Simulation summary

[DFT (PBEsol)] CdAlSbTe (R3m): lowest zone-center optical phonon frequency (negative if imaginary) = 35.60 cm^-1, mean linear thermal expansivity at 300 K = 5.185 10⁻⁶/K, thermodynamic Grüneisen parameter γ_th at 300 K = 0.588, isobaric heat capacity C_p at T = 300 K = 94.72 J/(mol K), entropy (298.15 K) = 159.96 J/(mol K)
[DFT (PBEsol)] rubidium lithium sulfide RbLiS (P4/nmm): lowest zone-center optical phonon frequency (negative if imaginary) = 74.99 cm^-1, mean linear thermal expansivity at 300 K = 27.60 10⁻⁶/K, linear thermal expansion coefficient perpendicular to the c axis at 300 K = 28.74 10⁻⁶/K, c-axis coefficient of thermal expansion (CTE) at 300 K = 25.31 10⁻⁶/K, thermodynamic Grüneisen parameter γ_th at 300 K = 1.347, isobaric heat capacity C_p at T = 300 K = 70.86 J/(mol K)
[DFT (PBEsol)] CaLuS2 (P4/mmm): lowest zone-center optical phonon frequency (negative if imaginary) = 110.8 cm^-1, mean linear thermal expansivity at 300 K = 12.01 10⁻⁶/K, linear thermal expansion coefficient perpendicular to the c axis at 300 K = 12.32 10⁻⁶/K, c-axis coefficient of thermal expansion (CTE) at 300 K = 11.39 10⁻⁶/K, thermodynamic Grüneisen parameter γ_th at 300 K = 1.652, isobaric heat capacity C_p at T = 300 K = 93.48 J/(mol K)
[PET-OMAD-S (machine-learned potential)] Ru-Cu-Al compound Ru₂CuAl (P4/mmm): lowest zone-center optical phonon frequency (negative if imaginary) = 47.49 cm^-1, mean linear thermal expansivity at 300 K = 9.883 10⁻⁶/K, thermodynamic Grüneisen parameter γ_th at 300 K = 2.170, isobaric heat capacity C_p at T = 300 K = 92.52 J/(mol K), entropy (298.15 K) = 115.00 J/(mol K)
[PET-OMAD-S (machine-learned potential)] iridium silicide Ir₂Si (Fm3̄m): lowest zone-center optical phonon frequency (negative if imaginary) = 150.7 cm^-1, mean linear thermal expansivity at 300 K = 8.006 10⁻⁶/K, thermodynamic Grüneisen parameter γ_th at 300 K = 2.502, isobaric heat capacity C_p at T = 300 K = 68.79 J/(mol K), entropy (298.15 K) = 93.45 J/(mol K) [observed: Ir2Si (Pnma): linear thermal expansion coefficient = 9.37 10⁻⁶/K (powder, 298 to 1373 K, high-temperature X-ray diffraction)]
[PET-OMAD-S (machine-learned potential)] orthorhombic PbBr₂: lowest zone-center optical phonon frequency (negative if imaginary) = 14.51 cm^-1, mean linear thermal expansivity at 300 K = 31.91 10⁻⁶/K, thermodynamic Grüneisen parameter γ_th at 300 K = 1.344, isobaric heat capacity C_p at T = 300 K = 76.68 J/(mol K), entropy (298.15 K) = 159.78 J/(mol K) [observed: heat capacity = 80.12 J/(mol K) (298 K), standard entropy = 161.5 J/(mol K) (orthorhombic, 298 K)]
[r2SCAN meta-GGA] Au-Cu compound Au₂Cu (I4/mmm): lowest zone-center optical phonon frequency (negative if imaginary) = 70.77 cm^-1, mean linear thermal expansivity at 300 K = 16.47 10⁻⁶/K, thermodynamic Grüneisen parameter γ_th at 300 K = 2.918, isobaric heat capacity C_p at T = 300 K = 76.65 J/(mol K), entropy (298.15 K) = 133.68 J/(mol K)
[PET-OMAD-S (machine-learned potential)] V6PdSi (Pm-3): lowest zone-center optical phonon frequency (negative if imaginary) = 162.0 cm^-1, mean linear thermal expansivity at 300 K = 7.647 10⁻⁶/K, thermodynamic Grüneisen parameter γ_th at 300 K = 1.554, isobaric heat capacity C_p at T = 300 K = 182.64 J/(mol K), entropy (298.15 K) = 204.48 J/(mol K)
[PET-OMAD-S (machine-learned potential)] B₄PAs₂Sb (Pmm2): lowest zone-center optical phonon frequency (negative if imaginary) = 123.1 cm^-1, mean linear thermal expansivity at 300 K = 3.371 10⁻⁶/K, thermodynamic Grüneisen parameter γ_th at 300 K = 0.659, isobaric heat capacity C_p at T = 300 K = 137.92 J/(mol K), entropy (298.15 K) = 130.64 J/(mol K)
[r2SCAN meta-GGA] indium aluminum phosphide InAl₄P₅ (I4̄): lowest zone-center optical phonon frequency (negative if imaginary) = 115.5 cm^-1, mean linear thermal expansivity at 300 K = 3.542 10⁻⁶/K, thermodynamic Grüneisen parameter γ_th at 300 K = 0.566, isobaric heat capacity C_p at T = 300 K = 209.1 J/(mol K), entropy (298.15 K) = 222.9 J/(mol K)
[DFT (PBEsol)] Al₃In₃P₄As₂ (P3m1): lowest zone-center optical phonon frequency (negative if imaginary) = 33.26 cm^-1, mean linear thermal expansivity at 300 K = 2.294 10⁻⁶/K, thermodynamic Grüneisen parameter γ_th at 300 K = 0.315, isobaric heat capacity C_p at T = 300 K = 266.3 J/(mol K), entropy (298.15 K) = 366.1 J/(mol K)
[r2SCAN meta-GGA] delafossite PdCoO₂ (R3̄m): lowest zone-center optical phonon frequency (negative if imaginary) = 162.8 cm^-1, mean linear thermal expansivity at 300 K = 5.823 10⁻⁶/K, linear thermal expansion coefficient perpendicular to the c axis at 300 K = 6.837 10⁻⁶/K, c-axis coefficient of thermal expansion (CTE) at 300 K = 3.794 10⁻⁶/K, thermodynamic Grüneisen parameter γ_th at 300 K = 1.369, isobaric heat capacity C_p at T = 300 K = 71.08 J/(mol K)
[PET-OMAD-S (machine-learned potential)] SnSi₅C₆ (Pmm2): lowest zone-center optical phonon frequency (negative if imaginary) = 131.9 cm^-1, mean linear thermal expansivity at 300 K = 2.787 10⁻⁶/K, thermodynamic Grüneisen parameter γ_th at 300 K = 0.752, isobaric heat capacity C_p at T = 300 K = 176.5 J/(mol K), entropy (298.15 K) = 131.4 J/(mol K)
[DFT (PBEsol)] silver zinc tin sulfide Ag₂ZnSnS₄ (I4̄2m): lowest zone-center optical phonon frequency (negative if imaginary) = 44.60 cm^-1, mean linear thermal expansivity at 300 K = 4.103 10⁻⁶/K, thermodynamic Grüneisen parameter γ_th at 300 K = 0.472, isobaric heat capacity C_p at T = 300 K = 184.64 J/(mol K), entropy (298.15 K) = 291.84 J/(mol K)
[r2SCAN meta-GGA] MgGeO₃ (C2/m): lowest zone-center optical phonon frequency (negative if imaginary) = 118.0 cm^-1, mean linear thermal expansivity at 300 K = 6.867 10⁻⁶/K, thermodynamic Grüneisen parameter γ_th at 300 K = 0.986, isobaric heat capacity C_p at T = 300 K = 89.05 J/(mol K), entropy (298.15 K) = 78.00 J/(mol K) [observed: MgGeO3 (R-3): linear thermal expansion coefficient = 7.77 10⁻⁶/K (333 K, X-ray powder diffraction); MgGeO3 (phase not stated): standard entropy = 70.5 J/(mol K) (298 K)]
[PET-OMAD-S (machine-learned potential)] CuBTe₂ (I4̄2d): lowest zone-center optical phonon frequency (negative if imaginary) = 66.93 cm^-1, mean linear thermal expansivity at 300 K = 7.296 10⁻⁶/K, thermodynamic Grüneisen parameter γ_th at 300 K = 1.004, isobaric heat capacity C_p at T = 300 K = 87.68 J/(mol K), entropy (298.15 K) = 124.04 J/(mol K)